DFT results

| formula | symmetry | functional | result | measured |
|---|---|---|---|---|
| LaWN3 | R3c | r2SCAN | calculated minimum direct energy gap 1.69 eV | smallest direct gap = 2.2 eV (powder) |
| CsNbPo3 | P63/mmc | r2SCAN+rVV10 | ΔH_f -0.53 eV atom⁻¹ | - |
| NaZnAlN2 | P42/m | r2SCANh | calculated minimum direct energy gap 3.75 eV; crystallographic density D_x 3.39 g/cm³; energy above the convex hull of competing phases 212 meV atom⁻¹ | - |